Experimental results

Researchers measured GaAs (zinc blende, F-43m, 8 atoms per cell, 300 K) and found that its unit cell volume is 180.7 Å³, or 22.59 Å³ per atom.
Researchers measured TbMgCo4 (F-43m, 24 atoms per cell, 295 K, powder X-ray diffraction) and found that its unit cell volume is 354.3 Å³, or 14.76 Å³ per atom.
Researchers measured CdAl2Se4 (spinel, Fd-3m, Z = 8, metastable high-pressure phase) and found that its unit cell volume is 1249 Å³, or 22.31 Å³ per atom.
When SiO2 (α-quartz, P3221, Z = 3) is measured, the unit cell volume is 113.1 Å³, or 12.57 Å³ per atom.